r²SCAN gives the strontium gadolinium ruthenium oxide Sr2GdRuO6 [I4/m] a gap slope with pressure of -8.6 meV/GPa, a calculated gap slope with log volume of 1.23 eV, a calculated least direct gap slope with log volume of 0.41 eV, a log moment slope with log volume of 0.07 and a hydrostatic bulk modulus of 143 GPa. r2SCAN+rVV10 gives C28H18Cl6 [P-1] a gap slope with pressure of -169 meV/GPa, a calculated gap slope with log volume of 1.96 eV, a calculated least direct gap slope with log volume of 2.16 eV and a hydrostatic bulk modulus of 11.5 GPa. r²SCAN predicts that LaVO4 [P4/nbm] has a gap slope with pressure of 1.7 meV/GPa, a calculated gap slope with log volume of -0.22 eV, a calculated least direct gap slope with log volume of -0.45 eV and a hydrostatic bulk modulus of 130 GPa. When LaVO4 (P21/c) is measured, the bulk modulus is 106 GPa (equation of state). r2SCAN+U gives the yttrium molybdenum oxide Y2Mo2O7 [I41/a] a gap slope with pressure of -10.2 meV/GPa, a calculated gap slope with log volume of 2.00 eV, a calculated least direct gap slope with log volume of 1.22 eV, a log moment slope with log volume of 0.15 and a hydrostatic bulk modulus of 195 GPa. r2SCAN+U gives the calcium molybdenum oxide Ca2Mo3O8 [P63mc] a gap slope with pressure of 5.5 meV/GPa, a calculated gap slope with log volume of -0.62 eV, a calculated least direct gap slope with log volume of -0.45 eV, a log moment slope with log volume of 0.16 and a hydrostatic bulk modulus of 113 GPa. r²SCAN predicts that the niobium molybdenum oxide Nb2MoO8 [P1] has a gap slope with pressure of -16.5 meV/GPa, a calculated gap slope with log volume of 2.22 eV and a hydrostatic bulk modulus of 135 GPa. r²SCAN gives RhLaSbO6 [P312] a gap slope with pressure of -4.9 meV/GPa, a calculated gap slope with log volume of 0.69 eV, a calculated least direct gap slope with log volume of 0.79 eV, a log moment slope with log volume of 0.14 and a hydrostatic bulk modulus of 140 GPa. r2SCAN+U gives YVO3 [Imma] a gap slope with pressure of 4.0 meV/GPa, a calculated gap slope with log volume of -0.73 eV, a calculated least direct gap slope with log volume of -0.13 eV, a log moment slope with log volume of 0.25 and a hydrostatic bulk modulus of 181 GPa. r²SCAN predicts that TiSn(BO3)2 [R-3] has a gap slope with pressure of -52.7 meV/GPa, a calculated gap slope with log volume of 5.81 eV, a calculated least direct gap slope with log volume of 5.80 eV and a hydrostatic bulk modulus of 110 GPa. r²SCAN gives Cu3GdPb2Sr2O8 [P4/mmm] a gap slope with pressure of -2.1 meV/GPa, a calculated gap slope with log volume of 0.23 eV, a calculated least direct gap slope with log volume of -3.12 eV, a log moment slope with log volume of 0.06 and a hydrostatic bulk modulus of 112 GPa. r2SCAN+rVV10 gives C8H10N4Se2 [C2/c] a gap slope with pressure of -65.4 meV/GPa, a calculated gap slope with log volume of 0.84 eV, a calculated least direct gap slope with log volume of 0.84 eV and a hydrostatic bulk modulus of 12.8 GPa. r²SCAN gives CuSbOSe [Aem2] a gap slope with pressure of -81.7 meV/GPa, a calculated gap slope with log volume of 2.41 eV, a calculated least direct gap slope with log volume of 0.51 eV and a hydrostatic bulk modulus of 29.5 GPa. r²SCAN predicts that Ba2MoO5 [I4mm] has a gap slope with pressure of -52.1 meV/GPa, a calculated gap slope with log volume of 1.85 eV, a calculated least direct gap slope with log volume of 1.42 eV and a hydrostatic bulk modulus of 35.4 GPa. r2SCAN+rVV10 predicts that C22H18CuLu2N2O18 [P-1] has a gap slope with pressure of -11.3 meV/GPa, a calculated gap slope with log volume of 0.23 eV, a calculated least direct gap slope with log volume of 1.45 eV and a hydrostatic bulk modulus of 20.0 GPa. r²SCAN gives Ca5Si2As6 [Pbam] a gap slope with pressure of 5.5 meV/GPa, a calculated gap slope with log volume of -0.29 eV, a calculated least direct gap slope with log volume of -0.42 eV and a hydrostatic bulk modulus of 52.3 GPa. r²SCAN predicts that Ag4TeO5 [I4/m] has a gap slope with pressure of -20.8 meV/GPa, a calculated gap slope with log volume of 1.80 eV, a calculated least direct gap slope with log volume of 0.48 eV and a hydrostatic bulk modulus of 86.4 GPa.